Calculated properties

[DFT (r2SCAN)] orthorhombic Ni2Al in Pnma: ωp = 4.03 eV, √⟨v_F²⟩ = 3.33 ×10⁵ m/s, λ × ρ0 = 11.8 ×10⁻¹⁶ Ω m², min. plasma freq. = 2.65 eV, plasma frequency along the direction where it is highest = 5.20 eV, ρ × λ (best axis) = 8.75 ×10⁻¹⁶ Ω m²
[DFT (r2SCAN)] tetragonal ScIr5Al4 in P4/mmm: real permittivity ε′ at 633 nm = 2.2, absorptive part ε2 of the complex permittivity for 633 nm light = 11
[r²SCAN+rVV10] monoclinic LuNbO4 (010) grown on orthorhombic Sr3P4 (010): ideal work of separation = 0.79 J m-2, closest atomic contact across the interface = 2.46 Å, interfacial dipole shift = 0.67 eV
[r²SCAN+rVV10] AgZn2GaTe4 in I-42m, at 300 K: κph = 4.5 W/mK, κL (isotopically pure) = 4.5 W/mK, lattice thermal conductivity at a grain size of 100 nm = 2.2 W/mK, lattice thermal diffusivity (D_lat) = 3.3 mm²/s, ρc_v = 1.37 MJ/(m³ K), Cv-weighted anharmonic phonon linewidth as % of frequency = 1.5
[DFT (r2SCAN)] cubic Pd2CuSb in Fm-3m: ωp = 6.73 eV, √⟨v_F²⟩ = 7.01 ×10⁵ m/s, λ × ρ0 = 8.70 ×10⁻¹⁶ Ω m²
[r²SCAN+rVV10] rhombohedral GaZrCN in R3m: average electron effective mass = 0.45 m0
[HSE06+D3] monoclinic C2N4O4S3 in C2/c, -3% biaxial strain in the (001) plane: calculated bandgap energy = 2.70 eV
[DFT (r2SCAN)] monoclinic Cr5Te6Se2 in C2/m: per-atom electron population of the occupied Se(4p) states = 4.6, occupied Se 4p band center relative to the Fermi level = -2.77 eV
[HSE06 + spin-orbit coupling] orthorhombic Li2BaSi in Pmmn, holes: maximum power factor per unit relaxation time (PF/τ) at 300 K = 4.7 ×10¹⁰ W/(m K² s), maximum power factor per unit relaxation time (PF/τ) at 600 K = 10 ×10¹⁰ W/(m K² s), maximum power factor per unit relaxation time (PF/τ) at 900 K = 14 ×10¹⁰ W/(m K² s)
[DFT (r2SCAN)] orthorhombic GdAuO3 in Pbcm: shear elastic modulus = 56 GPa, E = 146 GPa
[r²SCAN+SOC] CdHgS2 in I-42d: calculated minimum vertical band gap = 0.611 eV
[DFT (r2SCAN)] Ba2PdAu in P21/m: average interband dielectric loss factor ε″ over the 800–2500 nm band = 11
[r²SCAN with HSE06 band edges] monoclinic CaBi2O4 in C2/m, La replacing Ca, in the growth that favours it most: formation energy for EF in the middle of the band gap = 0.10 eV
[r²SCAN shifted to the HSE06 gap] orthorhombic BiMgTaO5 in Pbca: zero-frequency electronic refractive index = 2.15, optical dielectric constant = 4.62, refractive index at 589 nm = 2.21, birefringence Δn at long wavelengths = 0.020, birefringence at 589 nm = 0.028, Abbe number = 26
[r²SCAN+rVV10] monoclinic Rb2KPbBr6 in P21/c: magnetic moment per atom = 0.00 μ_B/atom
[DFT (r2SCAN)] tetragonal Li2HgSiTe4 in I-42m: shear elastic modulus = 12 GPa, E = 32 GPa
[r²SCAN+rVV10] monoclinic K2SbBr5 in C2: mean atomic volume = 40.3 Å³ per atom
[DFT (r2SCAN)] tetragonal Ca2Pt4SnSb3 in P-4m2: per-atom electron population of the occupied Pt(5d) states = 9.2, occupied Pt 5d band center relative to the Fermi level = -3.67 eV, per-atom electron population of the occupied Sn(5s) states = 1.5, occupied Sn 5s band center relative to the Fermi level = -7.70 eV, per-atom electron population of the occupied Sn(5p) states = 2.9, occupied Sn 5p band center relative to the Fermi level = -3.69 eV
[DFT (r2SCAN)] cubic IrPdZnGa in F-43m: C_abs/V of a small sphere in water (400–700 nm) = 22 μm²/μm³, C_abs/V of a small sphere in water (700–1350 nm) = 6.5 μm²/μm³
[PBE0] Li4GeS4 in Pnma: calculated smallest valence-to-conduction band separation at the same k-point = 4.45 eV [experiment: band gap 4.13 eV (orthorhombic)]
[DFT (r2SCAN)] Ni5RhZn6 in Cmmm: C_abs/V of a small sphere in water (400–700 nm) = 25 μm²/μm³, C_abs/V of a small sphere in water (700–1350 nm) = 5.5 μm²/μm³
[DFT (r2SCAN)] monoclinic PdAu6Al2 in C2/m: elastic constant C46 = -3.9 GPa
[PET-OMat-S (machine-learned potential)] orthorhombic Mo2IrAg2Pt3 in Pmm2: K0 = 214 GPa
[hybrid DFT (HSE06)] triclinic Sn3Bi3Sb in P-1: calculated bandgap energy = 0.00 eV
[DFT (r2SCAN)] rhombohedral Bi2CdTcO6 in R3: formation energy from the elements = -1.37 eV/atom
[hybrid DFT (HSE06)] monoclinic Ba5Bi2O9(O2) in C2, (001) surface plane, top layer a half layer of O, then Ba, O and 2 O, from the bulk band edges: surface ionization potential = 3.98 eV
[DFT (r2SCAN)] rhombohedral Ba2RhCuGa6 in R-3m (remark: metallic, and in good metals electrons carry most of the heat): bulk modulus divided by modulus of rigidity = 2.05, speed of sound (longitudinal) = 4.15 km s⁻¹, transverse wave speed cT = 2.26 km s⁻¹, vm = 2.52 km s⁻¹, θD = 267 K, κ_min = 0.61 W/mK
[r²SCAN+rVV10] triclinic YReNSeF2 in P-1: calculated smallest valence-to-conduction band separation at the same k-point = 1.65 eV
[DD-RSH-CAM with spin-orbit coupling] xenotime YPO4 in I41/amd, on the r2SCAN structure: calculated smallest valence-to-conduction band separation at the same k-point = 10.07 eV [experiment: optical gap 8.55 eV (powder, 7 K, exciton peak in VUV luminescence excitation spectrum)]
[DFT (r2SCAN)] hexagonal Y3Mg3Zn2Ga in P-62m: N_4d(EF) of Y in states/(eV·Y atom) = 1.24, N_3d(EF) of Zn in states/(eV·Zn atom) = 0.012, N_4s(EF) of Ga in states/(eV·Ga atom) = 0.006, N_4p(EF) of Ga in states/(eV·Ga atom) = 0.39
[hybrid DFT (HSE06)] monoclinic Rb2YBiSe4 in P2/m: calculated bandgap energy = 2.42 eV
[DFT (r2SCAN)] trigonal PbMgS2 in P3m1, at 2 GPa: lattice parameter a = 4.013 Å, lattice parameter c = 7.722 Å, ρ = 4.558 g/cm^3, nearest-neighbor distance averaged over all atoms = 2.512 Å, average Mg-site bond length (4 nearest neighbors) = 2.434 Å